Computed values

With r2SCAN, we obtain for Zn2In2O5 [P63/mmc, #194] a K/μ of 3.29, a longitudinal sound velocity v_L of 5.86 km/s, a sound velocity v_T (shear mode) of 2.73 km/s, an average acoustic velocity of 3.07 km/s, a Debye characteristic temperature of 390 K and a minimum lattice thermal conductivity of 1.1 W m⁻¹ K⁻¹.
Calculations on Pd4Ga3Si [R3, #146] with r2SCAN (remark: metallic, and in good metals electrons carry most of the heat) yield a K/μ of 2.39, a longitudinal sound velocity v_L of 4.91 km/s, a sound velocity v_T (shear mode) of 2.55 km/s, an average acoustic velocity of 2.85 km/s, a Debye characteristic temperature of 348 K and a minimum lattice thermal conductivity of 0.93 W m⁻¹ K⁻¹.
Calculations on LiInSe2 [R-3m] with r2SCAN yield a K/μ of 1.52, a longitudinal sound velocity v_L of 3.97 km/s, a sound velocity v_T (shear mode) of 2.35 km/s, an average acoustic velocity of 2.60 km/s, a Debye characteristic temperature of 278 K and a minimum lattice thermal conductivity of 0.62 W m⁻¹ K⁻¹. Experimentally, LiInSe2 (Pna21) has a Debye temperature of 265 K (calorimetric, adiabatic microcalorimetry from 2 K).
With r2SCAN, we obtain for La5Ge2Sb [I4/mcm, #140] (remark: metallic, and in good metals electrons carry most of the heat) a K/μ of 1.80, a longitudinal sound velocity v_L of 3.63 km/s, a sound velocity v_T (shear mode) of 2.05 km/s, an average acoustic velocity of 2.28 km/s, a Debye characteristic temperature of 216 K and a minimum lattice thermal conductivity of 0.43 W m⁻¹ K⁻¹.
Calculations on Zr5Si2Te2 [Cmce, #64] with r2SCAN (remark: metallic, and in good metals electrons carry most of the heat) yield a K/μ of 1.72, a longitudinal sound velocity v_L of 5.35 km/s, a sound velocity v_T (shear mode) of 3.06 km/s, an average acoustic velocity of 3.40 km/s, a Debye characteristic temperature of 367 K and a minimum lattice thermal conductivity of 0.84 W m⁻¹ K⁻¹.
With r2SCAN+rVV10, we obtain for Y4BiPSe2 [P2/m, #10] (remark: metallic, and in good metals electrons carry most of the heat) a K/μ of 1.60, a longitudinal sound velocity v_L of 4.81 km/s, a sound velocity v_T (shear mode) of 2.81 km/s, an average acoustic velocity of 3.11 km/s, a Debye characteristic temperature of 316 K and a minimum lattice thermal conductivity of 0.67 W m⁻¹ K⁻¹.
Calculations on C7H13N3 [P-1] with r2SCAN+rVV10 yield a K/μ of 1.84, a longitudinal sound velocity v_L of 3.81 km/s, a sound velocity v_T (shear mode) of 2.14 km/s, an average acoustic velocity of 2.38 km/s, a Debye characteristic temperature of 362 K and a minimum lattice thermal conductivity of 1.2 W m⁻¹ K⁻¹.
Calculations on CaSc2Pt2 [I4/mmm] with r2SCAN (remark: metallic, and in good metals electrons carry most of the heat) yield a K/μ of 4.01, a longitudinal sound velocity v_L of 3.95 km/s, a sound velocity v_T (shear mode) of 1.71 km/s, an average acoustic velocity of 1.93 km/s, a Debye characteristic temperature of 204 K and a minimum lattice thermal conductivity of 0.52 W m⁻¹ K⁻¹.
Calculations on ZrCu5Zn7 [Imm2, #44] with r2SCAN (remark: metallic, and in good metals electrons carry most of the heat) yield a K/μ of 2.57, a longitudinal sound velocity v_L of 4.85 km/s, a sound velocity v_T (shear mode) of 2.45 km/s, an average acoustic velocity of 2.75 km/s, a Debye characteristic temperature of 343 K and a minimum lattice thermal conductivity of 0.95 W m⁻¹ K⁻¹.
Calculations on Ca2Pt3InGe4 [P-4m2, #115] with r2SCAN (remark: metallic, and in good metals electrons carry most of the heat) yield a K/μ of 4.21, a longitudinal sound velocity v_L of 3.88 km/s, a sound velocity v_T (shear mode) of 1.65 km/s, an average acoustic velocity of 1.86 km/s, a Debye characteristic temperature of 205 K and a minimum lattice thermal conductivity of 0.55 W m⁻¹ K⁻¹.
With r2SCAN+rVV10, we obtain for Ba2HgSb2 [Cmc21, #36] a K/μ of 1.92, a longitudinal sound velocity v_L of 2.96 km/s, a sound velocity v_T (shear mode) of 1.64 km/s, an average acoustic velocity of 1.83 km/s, a Debye characteristic temperature of 163 K and a minimum lattice thermal conductivity of 0.31 W m⁻¹ K⁻¹.
With r2SCAN+U, we obtain for Mg14MnFeO16 [Pmmm, #47] a K/μ of 1.36, a longitudinal sound velocity v_L of 9.22 km/s, a sound velocity v_T (shear mode) of 5.61 km/s, an average acoustic velocity of 6.20 km/s, a Debye characteristic temperature of 872 K and a minimum lattice thermal conductivity of 2.5 W m⁻¹ K⁻¹.
With r2SCAN, we obtain for CaLa2SnO6 [R3, #146] a K/μ of 1.96, a longitudinal sound velocity v_L of 5.38 km/s, a sound velocity v_T (shear mode) of 2.96 km/s, an average acoustic velocity of 3.30 km/s, a Debye characteristic temperature of 403 K and a minimum lattice thermal conductivity of 1.1 W m⁻¹ K⁻¹.
Calculations on LaIrPtAl5 [Imm2, #44] with r2SCAN (remark: metallic, and in good metals electrons carry most of the heat) yield a K/μ of 1.83, a longitudinal sound velocity v_L of 4.93 km/s, a sound velocity v_T (shear mode) of 2.77 km/s, an average acoustic velocity of 3.08 km/s, a Debye characteristic temperature of 346 K and a minimum lattice thermal conductivity of 0.83 W m⁻¹ K⁻¹.
With r2SCAN+rVV10, we obtain for Ge2P2S6 [Pc, #7] a K/μ of 1.46, a longitudinal sound velocity v_L of 3.41 km/s, a sound velocity v_T (shear mode) of 2.04 km/s, an average acoustic velocity of 2.26 km/s, a Debye characteristic temperature of 237 K and a minimum lattice thermal conductivity of 0.52 W m⁻¹ K⁻¹.
Calculations on CsPbBO3 [P213, #198] with r2SCAN yield a K/μ of 6.16, a longitudinal sound velocity v_L of 2.02 km/s, a sound velocity v_T (shear mode) of 0.74 km/s, an average acoustic velocity of 0.84 km/s, a Debye characteristic temperature of 90 K and a minimum lattice thermal conductivity of 0.25 W m⁻¹ K⁻¹.